Computed values

HSE06 hybrid DFT gives Ta2Hf3Zn2O13 in P-1 a calculated Eg of 4.8 eV. r2SCAN meta-GGA gives BaLiCsH4 in I4mm a calculated Eg of 3.4 eV. DFT (PBE) gives V5SiB2 in I4/mcm a calculated Eg of 0.0 eV. HSE06@PBE predicts that WZ InP has a calculated Eg of 1.3 eV. When InP (P63mc) is measured, the band gap is 1.42 eV (nanostructure, 300 K, photoluminescence). HSE06 hybrid DFT predicts that In2AuCuSe4 in P-42m has a calculated Eg of 1.4 eV. HSE06 hybrid DFT predicts that weberite-type TaHo3O7 (remark: 4f levels left out) has a calculated Eg of 5.1 eV. HSE06 hybrid DFT gives Ti2SnS5 in C2/m a calculated Eg of 0.9 eV. HSE06 hybrid DFT gives KBaBi in P-62m a calculated Eg of 0.5 eV. HSE06@PBE gives rock salt RbH a calculated Eg of 3.9 eV. Measurements on RbH (Fm-3m) find a band gap of 4.91 eV (powder, optical transmission). HSE06 hybrid DFT gives a sheet of SnGeTe2 a calculated Eg of 0.9 eV. DFT (PBE) gives GaBAs2 in P-4m2 (-1.2% [110] uniaxial strain) a calculated Eg of 0.3 eV. HSE06 hybrid DFT gives CuLa2CsSe4 in Cmcm a calculated Eg of 1.8 eV. r2SCAN meta-GGA predicts that IrTiGe in Pnma has a calculated Eg of 0.0 eV. In experiments on IrTiGe (Pnma), the band gap is 0 eV (a metal, no gap). DFT (PBEsol) gives the Ru2Mg3(001) surface in P4_132 (6.9-Å-thick slab) a calculated Eg of 0.0 eV. HSE06 hybrid DFT predicts that SnO2 in Pnma has a calculated Eg of 3.3 eV. When SnO2 (phase not stated) is measured, the band gap is 3.6 eV (bulk, approximate). HSE06 hybrid DFT gives CdI2 in R-3m a calculated Eg of 3.0 eV. When CdI2 (phase not stated) is measured, the band gap is 3.1 eV (bulk). DFT (PBEsol) gives the Cd2CaP2(11-20) surface in P-3m1 (8.5-Å-thick slab) a calculated Eg of 0.7 eV. As measured, bulk Cd2CaP2 (P-3m1) has a band gap of 1.58 eV (powder, photoluminescence). HSE06 hybrid DFT gives matlockite-type BaFI a calculated Eg of 4.9 eV. r2SCAN meta-GGA predicts that CuRbTeS3 in P2_1/m has a calculated Eg of 1.4 eV. When CuRbTeS3 (phase not stated) is measured, the band gap is 1.95 eV. r2SCANh gives FeK3O4 in Pnma a calculated Eg of 1.8 eV. optB88-vdW predicts that hcp La in P63/mmc has a calculated Eg of 0.0 eV. Experimentally, La (Fm-3m) has a band gap of 0 eV (a metal, no gap). r2SCAN0 predicts that Cs2LiLuCl6 in Fm-3m has a calculated Eg of 7.8 eV. r2SCAN meta-GGA gives LuGaO3 in C2/m a calculated Eg of 3.5 eV. DFT (PBE) gives NbBaLiSe4 in I-4 a calculated Eg of 1.2 eV.